1. CaCu5-type LaNi5 in P6/mmm: r2SCAN+rVV10 density 8.66 g/cm³, formation energy with respect to competing phases -29 meV/atom, atomisation energy per atom 5.03 eV/atom, electronic DOS g(EF) 0.69 per eV per atom; vs experimental value: density = 8.27 g/cm³ (CaCu5 type, calculated from unit cell)
2. TiRhGe (titanium rhodium germanide) in Pnma: r2SCAN mean net atomic charge of Ti from Bader analysis 1.45 e, mean net atomic charge of Rh from Bader analysis -0.96 e, mean net atomic charge of Ge from Bader analysis -0.49 e
3. (101)-oriented intermetallic Pt4GaSn surface in P4/mmm, 6.8 Å thick film: PBEsol (remark: doubtful) density of states N(E) averaged over approximately EF ± 0.2 eV 0.465 states/eV per atom
4. YNi6Zn6 in Immm: r2SCAN ΔEf -0.3 eV/atom
5. K5IrO6 (potassium iridium oxide) in C2/m: r2SCAN shifted to the HSE06 gap calculated excess of the optical onset over the energy gap 0.02 eV, absorption threshold for vertical transitions at α = 10 μm⁻¹ 1.39 eV, direct absorption coefficient at 589 nm 0.18 per μm, maximum theoretical PV efficiency for a 0.5-micrometer-thick absorber (direct absorption only) 24.7 %
6. SrNa2GeI6 in R3: r2SCAN+rVV10 mean net atomic charge of Na from Bader analysis 0.86 e, mean net atomic charge of Sr from Bader analysis 1.54 e, mean net atomic charge of Ge from Bader analysis 0.81 e, mean net atomic charge of I from Bader analysis -0.68 e
7. C5H9LuN2O8 in C222_1: r2SCAN r2SCAN gap without SOC 5.04 eV
8. ordered SnAs0.75P0.25 in P4/mmm: r2SCAN plasma frequency 8.57 eV, root-mean-square Fermi velocity 14.3 ×10⁵ m/s, ρλ 9.78 ×10⁻¹⁶ Ω m², lowest plasma frequency ωp 8.56 eV, ħω_p (max) 8.57 eV, ρ0λ along the best axis 9.70 ×10⁻¹⁶ Ω m²
9. Hf2Sc2O7/4H-SiC heterojunction: dielectric-dependent PBE0 (remark: a learned potential made the glass) calculated insulator band gap 6.08 eV
10. P63/mmc La(0001) on P-3m1 Ge2Sb2Te5(0001): r2SCAN+rVV10 d_min (film–substrate) 3.02 angstrom, dipole-induced potential shift at the interface -1.08 eV
11. Ti2NbWC3 in Cm: PET-OMat-S (machine-learned potential) V/N 12 Å³ per atom
12. BaSi2O2N2 in Cmc2_1: r2SCAN V/N 13 Å³ per atom; vs experimental value: BaSi2O2N2 (Pbcn): volume = 13.27 Å³/atom (diffraction)
13. α-cesium fluorosulfinate: r2SCAN elastic stiffness C44 8.5 GPa, elastic stiffness C55 7.0 GPa, elastic stiffness C66 4.4 GPa
14. HfSrGe2O7 in C2: HSE06 calculated direct band gap 5.69 eV, bandgap calculated with spin–orbit coupling (SOC) 5.69 eV, calculated SOC-corrected minimum direct gap 5.69 eV
15. C2H10N2O5 in P21212, at 2 GPa: PET-MAD-S 1.6+D3(BJ) (machine-learned potential) lowest optical-branch frequency at the BZ center (negative for an imaginary mode) 69.03 cm-1
16. GaInO3 II, (11-20) biaxial strain, ε∥ = +1.6%, ε⊥ = 0: PET-OMat-S (machine-learned potential) E_strain 6.845 meV/atom, mean in-plane stress σ∥ (positive = tensile) 5.484 GPa
17. ordered PtGe0.25Si0.75 in Pm: r2SCAN ⟨V_Bader⟩(Pt) 19.6 Å³, ⟨V_Bader⟩(Ge) 13.3 Å³, ⟨V_Bader⟩(Si) 10.6 Å³
18. wurtzite indium(III) antimonide: r2SCAN+rVV10 specific heat capacity at 300 K 0.205 kJ/(kg K)
19. Ni2Co3O8 (nickel cobalt oxide) in P-1: r2SCAN+U G-modulus 91.0 GPa, Young's modulus E 231 GPa, ν 0.27, density 5.74 g/cm³, bulk modulus −V(∂P/∂V) 159 GPa, universal elastic anisotropy (AU) 0.68
20. VB2 on β-Ga2O3(010): r2SCAN interfacial energy per unit area (γ_int) 2.25 J/m2
21. BaMo2WSe3 (barium molybdenum tungsten selenide) in P2_1/m: PBEsol ΔEf -0.8 eV/atom
22. Sr2ScTiO6 (strontium scandium titanium oxide) in C2/m: WC density of states N(E) averaged over approximately EF ± 0.4 eV 0.615 states/eV per atom, maximum local spin moment 0.000 μB
23. CsLiTe (cesium lithium telluride) in P-6m2: HSE06 calculated energy gap 2.9 eV
24. Sr2PCl in R-3m: r2SCAN+rVV10 bulk modulus 36 GPa
25. film of AlP(110) on AlSb(110): r2SCAN+rVV10 separation work 0.85 J/m2, d_min (film–substrate) 2.39 angstrom, dipole-induced potential shift at the interface -0.04 eV
26. AlTi4GeC2 in P-6m2: r2SCAN density of states N(E) averaged over approximately EF ± 0.2 eV 0.373 states/eV per atom, G_Hill 121.0 GPa, aggregate Young's modulus Y (VRH) 288.2 GPa, elastic constant C11 317.0 GPa, elastic constant C12 76.89 GPa, elastic constant C13 76.55 GPa
27. (010)-oriented intermetallic WPt5 surface in Cmmm, 17.6 Å thick film: HSE06 (remark: doubtful: it includes the strain energy of another functional's geometry) surface energy σ 1.8 J/m2
28. In2SiS3 in P-1: evGW0 calculated energy gap 2.4 eV
29. strontium chromite in P2_1/m: r2SCAN+U CBM effective mass 31.00 m0
30. Mn2HfSe4 in P2/m: r2SCAN+rVV10 largest atomic magnetic moment 4.30 μB, spontaneous magnetization 0.00 T, energy change from FM to the most stable non-FM ordering -137 meV per magnetic atom
31. niobium diarsenide in C2/m: r2SCAN ΔEf -0.6 eV/atom
32. Na3Ba2CaP2Bi in Amm2: PET-MAD-S 1.6 (machine-learned potential) ΔEf -1.0 eV/atom